First-principles data

PET-OMAD-S (machine-learned potential) run on CdGeN2 (space group R3m) finished: lowest zone-center optical phonon frequency (negative if imaginary) = 80.94 cm⁻¹, αV/3 (300 K) = 6.107 ppm/°C, basal-plane linear expansion coefficient α⊥ at 300 K = 10.39 ppm/°C, αc at 300 K = -2.461 ppm/°C, Grüneisen constant γ at 300 K = 0.939, Cp at 300 K = 77.88 J/(mol K)
PET-MAD, harmonic (on a structure that the potential relaxed and DFT didn't) run on Na2BiCuBr6 (space group R3, No. 146) finished: first phononic band gap edge ratio from a machine-learned interatomic potential (upper/lower, 1 when there is no gap) = 1.22, vibrational zero-point energy calculated with a machine learning force field = 18.8 meV/atom, harmonic lattice entropy at 298 K from ML force field phonons = 476 J/(mol K), harmonic heat capacity at 298 K by a learned potential = 243 J/(mol K)
PBEsol run on rocksalt barium monoselenide (BaSe) (space group Fm-3m, No. 225), external pressure of 6 GPa finished: Grüneisen constant γ at 300 K = 1.128, Cp at 300 K = 48.92 J/(mol K), S_298.15 = 84.24 J/(mol K); vs measured: BaSe (B1, Fm-3m) at ambient pressure: standard entropy 90.8 J/(mol K) (298.15 K)
PBEsol, harmonic run on LiErS2 (space group P63mc, No. 186) finished: ratio of upper to lower edge frequency of the lowest phonon band gap (PBEsol, 1 if no gap) = 1.04, harmonic ZPVE at the GGA-PBEsol level = 36.7 meV/atom, S_vib (298 K, PBEsol) = 119.2 J/(mol K)
PBEsol+DMFT at 600 K with a fixed double counting run on ThCr2Si2-type KNi2Se2 (space group I4/mmm, No. 139) finished: magnetic-ion contribution to the states at the poorer edge of the DMFT gap (0 if there is no gap or a wide band sets it) = 0.0 %, electronic heat capacity coefficient by DMFT = 27.0 mJ/(mol K²); vs measured: Sommerfeld coefficient 44 mJ/(mol K²) (with a mass enhanced only at low temperatures, from 2 to 10 K, by heat capacity, on a powder)
PET-MAD, harmonic, at constant volume, on a structure that the potential relaxed and DFT didn't run on SrCu4Sn2 (space group I4/mcm), element: Sn finished: harmonic heat capacity at 298 K by a learned potential = 168.7 J/(mol K)
r2SCAN+U, quasi-harmonic to first order, at constant pressure, with the electrons' part, if any run on NiMn(HF2)2F2 (space group P21/c, No. 14) finished: CP (r²SCAN+U, T = 300 K) = 179 J/(mol K)
PET-OMAD-S (machine-learned potential) run on Au4Al3Ga5 (space group P-43m) finished: αV/3 (300 K) = 12.99 ppm/°C, Grüneisen constant γ at 300 K = 1.663, Cp at 300 K = 290.4 J/(mol K), S_298.15 = 453.5 J/(mol K)
a learned potential, harmonic, at constant volume, on a structure that the potential relaxed and DFT didn't run on CsYCN2F2 (space group Pnma, No. 62) finished: harmonic heat capacity at 298 K by a learned potential = 137.9 J/(mol K)
PBEsol, quasi-harmonic to first order, at constant pressure, with the electrons' part, if any run on NdSbTe (space group P4/nmm, No. 129) finished: PBEsol specific heat at constant pressure at 300 K = 75.0 J/(mol K); vs measured: heat capacity 74.01 J/(mol K) (tetragonal ZrSiS-type, single crystal, 295 K, relaxation calorimetry)
PBEsol, harmonic run on Nb2Sn (space group Cmcm, No. 63), element: Sn finished: ratio of upper to lower edge frequency of the lowest phonon band gap (PBEsol, 1 if no gap) = 1, harmonic ZPVE at the GGA-PBEsol level = 30.1 meV/atom, S_vib (298 K, PBEsol) = 99.3 J/(mol K), normalized first moment of the Sn partial phonon DOS (PBEsol) = 149 cm⁻¹, tin mean force constant ⟨F⟩ calculated with PBEsol = 171 N/m, single-axis r.m.s. vibration amplitude of tin at 0 K calculated with the PBEsol functional = 0.033 Å
a learned potential, harmonic, at constant volume, on a structure that the potential relaxed and DFT didn't run on Mn2Ge (space group P-62m, No. 189) finished: harmonic heat capacity at 298 K by a learned potential = 69.3 J/(mol K)
PBEsol run on rhombohedral KNbO3 (space group R3m) finished: αV/3 (300 K) = 4.468 ppm/°C, Grüneisen constant γ at 300 K = 0.698, Cp at 300 K = 100.60 J/(mol K), S_298.15 = 103.75 J/(mol K); vs measured: KNbO3 (phase not stated): linear thermal expansion coefficient 6 10⁻⁶/K (273 to 473 K, mean linear coefficient)
r2SCAN+rVV10, harmonic, at constant volume run on NaSnP (space group R3m) finished: harmonic heat capacity at 298 K by r2SCAN = 70.2 J/(mol K)
PET-OMAD-S (machine-learned potential) run on Al2AsP (space group P3m1, No. 156) finished: lowest zone-center optical phonon frequency (negative if imaginary) = 79.56 cm⁻¹, αV/3 (300 K) = 4.090 ppm/°C, basal-plane linear expansion coefficient α⊥ at 300 K = 5.566 ppm/°C, αc at 300 K = 1.137 ppm/°C, Grüneisen constant γ at 300 K = 0.553, Cp at 300 K = 86.08 J/(mol K)
a learned potential, harmonic, at constant volume, on a structure that the potential relaxed and DFT didn't run on KBaZrNbO6 (space group F-43m, No. 216) finished: harmonic heat capacity at 298 K by a learned potential = 204 J/(mol K)
PBEsol, harmonic run on BaIrSi (space group P213) finished: ratio of upper to lower edge frequency of the lowest phonon band gap (PBEsol, 1 if no gap) = 1.35, harmonic ZPVE at the GGA-PBEsol level = 28.7 meV/atom, S_vib (298 K, PBEsol) = 118.8 J/(mol K)
PET-OMAD-S (machine-learned potential) run on L12 Pd3Ti (space group Pm-3m, No. 221) finished: lowest zone-center optical phonon frequency (negative if imaginary) = 139.4 cm⁻¹, αV/3 (300 K) = 12.44 ppm/°C, Grüneisen constant γ at 300 K = 2.585, Cp at 300 K = 97.60 J/(mol K), S_298.15 = 134.36 J/(mol K)
a learned potential, harmonic, at constant volume, on a structure that the potential relaxed and DFT didn't run on Li2Si3B2O10 (space group P3121, No. 152) finished: harmonic heat capacity at 298 K by a learned potential = 238 J/(mol K)
PBEsol, harmonic run on Zr2BN (space group Cmcm, No. 63) finished: ratio of upper to lower edge frequency of the lowest phonon band gap (PBEsol, 1 if no gap) = 1.55, harmonic ZPVE at the GGA-PBEsol level = 68.0 meV/atom, S_vib (298 K, PBEsol) = 71.2 J/(mol K), PBEsol harmonic phonon heat capacity CV at 298 K = 75.6 J/(mol K)
a learned potential, harmonic, at constant volume, on a structure that the potential relaxed and DFT didn't run on BaSr2GaS4Cl (space group I4/mcm, No. 140) finished: harmonic heat capacity at 298 K by a learned potential = 208.8 J/(mol K)
PET-OMAD-S (machine-learned potential) run on Na3YLu2S6 (space group C2/m, No. 12) finished: αV/3 (300 K) = 5.382 ppm/°C, Grüneisen constant γ at 300 K = 0.385, Cp at 300 K = 282.4 J/(mol K), S_298.15 = 401.8 J/(mol K)
PBEsol, quasi-harmonic to first order, at constant pressure run on Li2La3I5 (space group P-3m1, No. 164) finished: PBEsol specific heat at constant pressure at 300 K = 255 J/(mol K)
PET-OMAD-S (machine-learned potential) run on K8Te3Se (space group Pm-3m, No. 221) finished: αV/3 (300 K) = 26.24 ppm/°C, Grüneisen constant γ at 300 K = 1.174, Cp at 300 K = 302.3 J/(mol K), S_298.15 = 570.1 J/(mol K)